When Sc8Rh2Al (Imm2) is calculated with r²SCAN, the volume-normalised absorption cross-section of a small spherical particle in water over 400–700 nm is 18 μm²/μm³ and the volume-normalised absorption cross-section of a small spherical particle in water over 700–1350 nm is 5.2 μm²/μm³. We ran r²SCAN on Y2Cu3Zn2 (C2/m) and found that its spectral reflectance R(λ) at 450 nm is 50 %, its spectral reflectance R(λ) at 550 nm is 57 %, its spectral reflectance R(λ) at 633 nm is 61 % and its spectral reflectance R(λ) at 650 nm is 62 %. When a tellurium vacancy in CsErCdTe3 (Cmcm) (8f (0, 0.38, 0.54)) is calculated with DD-RSH-CAM (remark: further charges may be stable; 4f levels left out), the trap level Et − Ev (2+/0) is 0.90 eV and the trap depth Ec − Et (2+/0) is 1.65 eV. We ran r²SCAN on Ta4Mo3Rh (Pmmm) and found that its Ta 5d PDOS at EF (states/eV/Ta atom) is 0.35, its Mo 4d PDOS at EF (states/eV/Mo atom) is 0.70 and its Rh 4d PDOS at EF (states/eV/Rh atom) is 0.50. When K2NaYCl6 (R-3) is calculated with SevenNet-0 (machine-learned potential), the V/N is 30 Å³ per atom. When ordered TiGe0.75Si0.25 (P2_1/m) is calculated with phonons alone in r2SCAN, at 300 K, the electron mean free path λ at 300 K (r2SCAN) is 14.2 nm. We ran r2SCAN+rVV10 on cubic gallium phosphide (110)/orthorhombic thallium iodide (001) and found that its work of separation (WoS) is 0.50 J m⁻², its shortest interatomic distance across the interface is 2.70 Å and its dipole potential step across the interface is 0.86 eV. We ran r²SCAN on GdMgAu (P-62m) and found that its V/N is 23 Å³ per atom. Measurements on it find a volume of 22.72 Å³/atom (diffraction). When a chromium-for-yttrium substitution in NaY(PO4)F (C2/m) is calculated with HSE06 (remark: further charges may be stable), the trap level Et − Ev (+/0) is 0.55 eV, the trap depth Ec − Et (+/0) is 6.97 eV, the trap level Et − Ev (0/−) is 3.58 eV, the trap depth Ec − Et (0/−) is 3.94 eV, the trap level Et − Ev (−/2−) is 6.87 eV and the trap depth Ec − Et (−/2−) is 0.65 eV. We ran r²SCAN on RuAsO4 (I41md) and found that its electric field gradient Vzz at Ru is -11.7 ×10²¹ V/m², its EFG asymmetry parameter η at the Ru site is 0.74, its Ru quadrupolar coupling constant CQ (absolute value) is 130 MHz, its highest-frequency Ru NQR line is 35.9 MHz, its electric field gradient Vzz at As is 7.07 ×10²¹ V/m² and its EFG asymmetry parameter η at the As site is 0.48. When LuNiIn (P-62m) is calculated with optPBE-vdW, the calculated energy gap is 0.0 eV. We ran r²SCAN on the (100) Be2Si7S16 surface (I-42m) and found that its valence band maximum below the vacuum level is 6.4 eV. When zirconium fluoride (P4_2/m) is calculated with r²SCAN, the stiffness matrix element C11 is 249 GPa, the stiffness matrix element C12 is 42.7 GPa, the stiffness matrix element C13 is 16.1 GPa, the stiffness matrix element C33 is 311 GPa, the stiffness matrix element C44 is 24.1 GPa and the stiffness matrix element C66 is 71.6 GPa. We ran r2SCAN with HSE06 band edges on an oxygen antisite on the sulfur site in LaGaOS2 (Pbcm) (crystallographic site 4d, (x, y, z) = (0.34, 0.51, 0.25)) and found that its zero-phonon line (ZPL) for hole capture at q = -2 is 2.28 eV, its structural relaxation energy after a defect of charge -2 captures a hole is 1.42 eV, its peak photon energy emitted if hole capture by the -2 charge state is radiative is 0.87 eV and its FWHM at 300 K of the luminescence from hole capture by a centre of charge -2 is 0.66 eV. When SrF2 (Pnma) is calculated with r²SCAN, the electric field gradient Vzz at Sr is -4.42 ×10²¹ V/m², the EFG asymmetry parameter η at the Sr site is 0.73, the Sr quadrupolar coupling constant CQ (absolute value) is 32.6 MHz and the highest-frequency Sr NQR line is 5.19 MHz. We ran r2SCAN+rVV10 with HSE06 band edges on C on Sb's site in MgSnSb2 (I-42d) (in the growth that favours it most) and found that its formation energy at the VBM for charge state 0 is 3.25 eV and its formation energy at the VBM for charge state -1 is 3.27 eV. When C22H16F6N4O8S2U (P-1) is calculated with r2SCAN+rVV10 shifted to the HSE06 gap, the refractive index n (λ → ∞) is 1.75, the high-frequency dielectric constant ε∞ is 3.08, the index of refraction at 589 nm is 1.80, the optical birefringence (λ → ∞) is 0.334, the birefringence at 589 nm is 0.390 and the constringence is 21. We ran PBEsol on Sr2PdGa3 (Pmm2) (remark: doubtful: it relaxed to a cell whose proportions differ from the given one's by over 8%) and found that its min. optical phonon freq. at Γ (imag. as negative) is 77.79 cm-1, its electron-phonon coupling parameter is 0.606 and its mean free path of electrons at 300 K is 4.662 nm. We ran r²SCAN on Ti2GaN (P63/mmc) (remark: metallic, and in good metals electrons carry most of the heat) and found that its carrier thermal conductivity at 300 K according to the Wiedemann–Franz law is 33 W/(m·K), its bulk-to-shear modulus ratio is 1.43, its longitudinal elastic wave velocity (vl) is 7.58 km/s, its speed of sound (transverse waves) is 4.56 km/s, its mean sound velocity vm is 5.05 km/s, its T_Debye is 641 K and its minimal lattice thermal conductivity (k_min) is 1.7 W/(m·K). When Fe3Ni4 (Immm) is calculated with r²SCAN, the √⟨u²⟩ per Cartesian component for Fe at 0 K is 0.040 Å and the √⟨u²⟩ per Cartesian component for Ni at 0 K is 0.040 Å. We ran r²SCAN on Gd6TeO12 (R-3) and found that its Néel temperature is 4.0 K, its mean-field critical temperature is 11 K, its TCW is -27 K, its magnon bandwidth is 0.95 meV and its maximum magnon velocity is 0.34 km/s. We ran r²SCAN on MgGdPd4In2 (R-3m) and found that its V/N is 18 Å³ per atom. When LiSr2Fe2N3 (C2/c) is calculated with r²SCAN, the V/N is 15 Å³ per atom. We ran r²SCAN on Rb2SnTeO6 (R3) and found that its min. optical phonon freq. at Γ (imag. as negative) is 95.49 cm-1, its average ε∞ is 3.056, its static refractive index n(0) averaged over directions is 1.748 and its birefringence (ne − no) is -0.138.